crystal; symmetry; measured; method; result
Ta-Nb-W compound Ta3NbW4; Pmmm, No. 47; -; r²SCAN; ΔHf -0.1 eV atom⁻¹
sodium strontium chloride NaSr3Cl7; Cmcm, No. 63; -; r2SCAN+rVV10 shifted to the HSE06 gap; "photon energy at which the direct absorption coefficient reaches 1 μm⁻¹ 6.31 eV; calculated blueshift of the absorption onset from the bandgap 0.28 eV; photon energy at which the direct absorption coefficient reaches 10 μm⁻¹ 7.48 eV; α at 589 nm (direct transitions only) 0.00 per μm; photovoltaic efficiency limit of a 0.5 μm film from direct optical transitions 0.0 %"
Ca-Mg-Bi compound CaMg2Bi2; P-3m1, No. 164; volume = 29.76 Å³/atom (diffraction); r2SCAN+rVV10; volume per atom 30 Å^3/atom
VNaK2OF5; I4mm, No. 107; -; HSE06; calculated energy gap 4.2 eV